First-principles data

r2SCAN meta-GGA gives Nb6Ir7Al16 (space group Fm-3m) a permittivity at 633 nm (ε1) of 9.0 and a permittivity at 633 nm (ε2) of 24. r2SCAN+rVV10 gives MgSnTe$_{2}$ (magnesium tin telluride) (space group P3m1) a vibrational free energy (50 K) of 21 meV/atom, a vibrational free energy (100 K) of 13 meV/atom, a vibrational free energy (200 K) of -16 meV/atom, a vibrational free energy (298 K) of -57 meV/atom, a vibrational free energy (600 K) of -226 meV/atom and a vibrational free energy (1000 K) of -509 meV/atom. PET-OMAD-S (machine-learned potential) gives Al$_{7}$AsN$_{3}$P$_{3}$ (space group Imm2) a lowest optical phonon at the zone centre (negative if imaginary) of 67.15 cm⁻¹. EAM (force field) predicts that the Ti-Co-Cu compound Ti$_{4}$Co$_{3}$Cu (space group Pmmm) (under +3% shear between [100] and [010]) has an energy relative to the unstrained cell of 3.482 meV/atom and a shear stress of 2.601 GPa. HSE06 + SOC predicts that SrTe$_{2}$ (strontium telluride) (space group I4/mcm) has a undoped Seebeck coefficient (a, 600 K) of -27 μV/K, a undoped Seebeck coefficient (a, 900 K) of -32 μV/K, a undoped Seebeck coefficient (c, 600 K) of 210 μV/K and a undoped Seebeck coefficient (c, 900 K) of 174 μV/K. BEEF-vdW predicts that NSiTi$_{2}$ (space group R$\bar{3}$m) has a density of states within about 0.4 eV of the Fermi level of 0.734 states/eV per atom. r2SCAN + SOC gives conduction-band electrons in AlRhF$_{6}$ (aluminum rhodium fluoride) (space group R$\bar{3}$) (remark: The electrons are so heavy that they may hop rather than move in bands, which the calculation assumes) a Seebeck coefficient at 600 K (doping 1e+18 per cm³) of -850 μV/K, a Seebeck coefficient at 600 K (doping 1e+19 per cm³) of -651 μV/K, a Seebeck coefficient at 600 K (doping 1e+20 per cm³) of -453 μV/K and a Seebeck coefficient at 600 K (doping 1e+21 per cm³) of -254 μV/K. HSE06 hybrid DFT gives Br$_{7}$SeY$_{3}$ (space group P3m1) a calculated layer band gap of 4.35 eV. r2SCAN+rVV10 gives C$_{2}$H$_{10}$N$_{2}$O$_{12}$S$_{4}$Zn$_{3}$ (space group C2/c) a volume of 10.5 Å³/atom. Experiment gives it a volume of 10.87 Å³/atom (296 K, diffraction). r2SCAN meta-GGA predicts that Ag2Ga5Al5 (space group C2/m) has a reflectance (450 nm) of 84 %, a reflectance (550 nm) of 84 %, a reflectance (633 nm) of 85 % and a reflectance (650 nm) of 85 %. HSE06 + SOC predicts that the In$_{x}$Al$_{1-x}$N (x = 0.0625)/aluminum nitride interface (substrate: AlN(0001)) has an electron barrier from the first layer into the second of 0.481 eV, a calculated first layer's gap of 4.97 eV and a calculated second layer's gap of 5.64 eV. r2SCAN+rVV10 predicts that C$_{22}$H$_{32}$Na$_{2}$O$_{16}$ (space group P$\bar{1}$) has a mean electron effective mass of 7.40 m_e. r2SCAN meta-GGA predicts that ZnPaF$_{6}$ (zinc protactinium fluoride) (space group Fm$\bar{3}$m) has a field gradient Vzz (Zn) of 0.00 ×10²¹ V/m², a field gradient Vzz (Pa) of 0.00 ×10²¹ V/m², a field gradient Vzz (F) of 6.80 ×10²¹ V/m² and a field gradient's asymmetry (F) of 0.00. r2SCAN shifted to the HSE06 gap predicts that Ca2Sn (space group Pnma) has a refractive index at long wavelengths of 3.80, an electronic permittivity of 14.4, a refractive index at 589 nm of 4.40, a birefringence at long wavelengths of 0.152, a birefringence at 589 nm of 1.444 and an onset of direct absorption at 1 per μm of 1.11 eV. r2SCAN + SOC gives holes in the valence band of BaCaMgTe$_{3}$ (barium calcium magnesium telluride) (space group Cmcm) a Seebeck coefficient at 900 K (doping 1e+18 per cm³) of 649 μV/K, a Seebeck coefficient at 900 K (doping 1e+19 per cm³) of 452 μV/K, a Seebeck coefficient at 900 K (doping 1e+20 per cm³) of 263 μV/K and a Seebeck coefficient at 900 K (doping 1e+21 per cm³) of 102 μV/K. HSE06 hybrid DFT gives silicon(110) covered by Ga$_{2}$AsP(100) [zincblende (110)] (remark: not checked against measurements) a valence offset (film less substrate) of -0.08 eV and a conduction offset (film less substrate) of 0.55 eV.